DFT results

fluorite-type CoSi2 (Fm-3m) (-2% uniaxial strain along [001]) was studied in PBEsol, where its DOS near EF (about ±0.2 eV) equals 0.338 states/eV per atom, its mean magnitude of the group velocity on the Fermi surface equals 7.486 10⁵ m/s, its intraband plasma frequency ωp (isotropic average) equals 6.483 eV, its ab-plane unscreened plasma frequency equals 6.544 eV, its unscreened plasma frequency along c equals 6.358 eV and its ⟨ρλ⟩ (orientational average) equals 9.162 10⁻¹⁶ Ω m². Experiment gives unstrained CoSi2 (Fm-3m) a plasma energy of 5.8 eV (optical).

Within r²SCAN, monoclinic Li3ZnScS4 (Pm) is found to have a crystal density of 2.65 g/cm³, an energy relative to the most stable decomposition products of 71 meV/atom and a cohesive energy of the solid of 4.00 eV/atom.

A neutral strontium vacancy in fluorite-type SrF2 (F-rich limit, 24-atom supercell) was studied in PBEsol, where its formation enthalpy equals 2.1 eV.

fluorite CdF2 (under biaxial strain of +1.6% in the (001) plane) was studied in PBEsol, where its lowest optical phonon frequency at Γ (imaginary shown as negative) equals 201.6 cm-1.

Within r²SCAN+rVV10, monoclinic PbTaO4 (Cc) is found to have an enthalpy of formation of -2.3 eV/atom.

Within r²SCAN, a (10-10)-oriented surface of hexagonal Cd3Se2Te (P63mc) (d_slab = 11.4 Å) is found to have a surface electron affinity (EA) of 4.3 eV.

Within r²SCAN, cubic LiCrO2 (Fd-3m) is found to have a computed energy gap of 2.9 eV.

orthorhombic CaAuAl (Pnma) was studied in r²SCAN, where its crystal density equals 6.88 g/cm³, its energy relative to the most stable decomposition products equals -48 meV/atom, its cohesive energy of the solid equals 3.78 eV/atom and its density of states at the Fermi level equals 0.34 per eV per atom.

Within PET-OMat-S (machine-learned potential), trigonal TaHf2C3 (P-3m1) is found to have a G_VRH of 185.4 GPa, a Young's modulus (Voigt–Reuss–Hill average) of 447.6 GPa, an elastic stiffness c11 of 494.4 GPa, an elastic stiffness c12 of 126.2 GPa, an elastic stiffness c13 of 145.4 GPa and an elastic stiffness c33 of 471.6 GPa.

Within HSE06, chalcopyrite CuInTe2 is found to have a computed energy gap of 1.0 eV. In experiments on it, the band gap is 1.06 eV.

rhombohedral NaCo(CO3)2 (R-3c) was studied in HSE06, where its computed lowest direct bandgap equals 4.31 eV.

Within PBEsol, trigonal CaBe2As2 (P-3m1) is found to have a CBM effective mass of 0.39 m_e.

rhombohedral Rb2SmScTe4 (R-3m) was studied in r²SCAN+rVV10, where its crystal density equals 5.04 g/cm³.

rhombohedral GaTa(BO3)2 (R-3) was studied in r²SCAN, where its computed energy gap equals 3.3 eV.

Within r²SCAN, rhombohedral TiCuBe2 (R-3m) is found to have a magnetic moment per atom of 0.2 μ_B/atom.

Within r²SCAN, monoclinic CdB2O4 (Pc) is found to have a magnetic moment per atom of 0.0 μ_B/atom.

monoclinic TiPN3 (C2/c) was studied in HSE06, where its computed lowest direct bandgap equals 2.10 eV.

orthorhombic K2OsCOBr5 (Pnma) was studied in r²SCAN+rVV10, where its crystal density equals 4.31 g/cm³, its energy relative to the most stable decomposition products equals -3 meV/atom and its cohesive energy of the solid equals 3.95 eV/atom.

tetragonal LiAlH4 (I-4) was studied in r²SCAN, where its magnetic moment per atom equals 0.0 μ_B/atom.

Within r²SCAN+rVV10, BaMgBiBr (P-3m1) is found to have a magnetic moment per atom of 0.0 μ_B/atom.

Within PBE, RuPtGeSi (P21) is found to have an enthalpy of formation of -0.4 eV/atom.

tetragonal LiCu2TaTe4 (P-42m) was studied in r²SCAN, of the electrons alone, where its refractive index (RI) equals 2.565 and its optical birefringence equals 0.415.

trigonal TiBF (P-3m1) was studied in r²SCAN+rVV10, for the best-conducting or the mean polarisation, where its lowest plasmon excitation energy (polarization-averaged or polarized along the best-conducting direction) equals 5.50 eV.

monoclinic LiGaSeS (P2/c) (2/2 superlattice) was studied in PBEsol, where its cell volume per atom equals 18 Å³/atom.

YZnTl (P63mc) was studied in PBE, where its crystal density equals 8.47 g/cm³, its energy relative to the most stable decomposition products equals -10 meV/atom, its cohesive energy of the solid equals 2.80 eV/atom and its density of states at the Fermi level equals 0.17 per eV per atom.

rhombohedral Mg2ZnN2 (R-3m) was studied in HSE06, where its computed lowest direct bandgap equals 2.87 eV and its crystal density equals 3.42 g/cm³.

Within r²SCAN+rVV10, orthorhombic TiMo2NiB3 (Cmcm) is found to have an enthalpy of formation of -0.7 eV/atom.

rock-salt NaF (Fm-3m) was studied in LDA (remark: without LO-TO splitting), where its ω_max(Γ) equals 281 cm-1. As measured, it has a highest zone-centre phonon of 250.5 cm⁻¹.

Within r²SCAN, rhombohedral Ti2CN (R-3m) is found to have an ω_max(Γ) without LO-TO splitting of 715 cm-1, a frequency of the lowest-lying optical mode of 220 cm-1 and a root mean square phonon frequency ω_rms of 437 cm-1.

trigonal Ba2CrRuO6 (P-3m1) was studied in r²SCAN+U, where its crystal density equals 6.10 g/cm³.

monoclinic In2Cu3Sn2 (C2/m) was studied in AM05 (remark: doubtful), where its DOS near EF (about ±0.2 eV) equals 0.371 states/eV per atom.

Within PBE, LaNi4Sn2 (I4/mcm) is found to have a magnetic moment per atom of 0.0 μ_B/atom.